1. UY3Cs3Se8 (R-3m): r2SCAN+rVV10 net magnetic moment μ 0.13 μB per atom
2. Cu3Se2O6Br2 (C2/m): r2SCAN+U+rVV10 net magnetic moment μ 0.00 μB per atom
3. IrCaO3 (Cmcm): r2SCAN meta-GGA net magnetic moment μ 0.20 μB per atom [experiment: saturation moment per atom 0.008 μB (polycrystal, 5 K, SQUID magnetometry)]
4. NaCl-type USb, (001)-oriented surface, 9.1 Å film: DFT (PBEsol) net magnetic moment μ 1.33 μB per atom
5. D022 Pt3V (I4/mmm): DFT (PBEsol) net magnetic moment μ 0.12 μB per atom [experiment: saturation moment per atom 0.025 μB (4.2 K, high-field magnetization to 150 kOe)]
6. ReAm2O5 (I4/m): r2SCAN meta-GGA net magnetic moment μ 0.00 μB per atom
7. Zn3Ni12Nb (P4/mmm): r2SCAN meta-GGA net magnetic moment μ 0.23 μB per atom
8. Na4TlCe3S8 (R-3m): r2SCAN meta-GGA net magnetic moment μ 0.05 μB per atom